Laboratory data

compound, source, cell volume V [Å³]
"AlP (zincblende, F-43m, Z = 4, 298 K)", measured, 161.9
"AlAsO4 (low-quartz type, P3121, 18 atoms per cell, single crystal, 300 K, single-crystal X-ray diffraction)", measured, 245.8
"V3S (β (low temperature), tP32, P42/nbc, Z = 8)", measured, 410.4
"K2ScSi2O6F (P42/mnm, 48 atoms per cell, 293 K, diffraction)", measured, 665.9
"Cs2(AuCl2)(AuBr4) (tetragonal distorted perovskite, I4/mmm, Z = 2, powder X-ray diffraction)", measured, 655.3
"Xe (fcc, Fm-3m, 4 atoms per cell, below -111.76 C)", measured, 256
"CaMg2As2 (Al2CaSi2 type, P-3m1, 5 atoms per cell, X-ray diffraction)", measured, 116.3
"RbC8I3N6 (Pm-3m, 18 atoms per cell, 296 K, diffraction)", measured, 406.4
"HoMnO3 (orthorhombic perovskite (Pbnm), Pnma, Z = 4, ceramic, 300 K, Pbnm setting, powder XRD)", measured, 226.5
"Hf2InC (P63/mmc, Z = 2, powder)", measured, 139.6
"EuTe (rock salt, Fm-3m, Z = 4, bulk)", measured, 287.2
"Ba3B10Br2O17 (C2/c, Z = 4, 293 K, diffraction)", measured, 1698